Computed values

orthorhombic Ni₃Rb₂S₄ (space group Fmmm) by r²SCAN+rVV10 -> ΔHf -0.9 eV atom⁻¹
hexagonal ordered Hf₀.₅Zr₀.₅N (space group P6₃/mmc) by r2SCAN -> ΔHf -1.9 eV atom⁻¹
CaRh4Be2Ge2 (space group I4/mmm) by r2SCAN -> ΔHf -0.7 eV atom⁻¹
orthorhombic Na₄P₂Se₆ (space group Cmce) by r2SCAN -> ΔHf -0.9 eV atom⁻¹
MoSiAs (space group P4/nmm) by PET-OMAD-S (machine-learned potential) -> ΔHf -0.4 eV atom⁻¹
orthorhombic PbAuY (space group Pnma), no spin by r2SCAN -> ΔHf -0.6 eV atom⁻¹
La2TeO6 (space group P21), no spin by r²SCAN+rVV10 -> ΔHf -2.8 eV atom⁻¹
InP (indium monophosphide) by PBE -> ΔHf -0.2 eV atom⁻¹; vs experiment: formation enthalpy = -75 kJ/mol (298 K, thermochemical tables)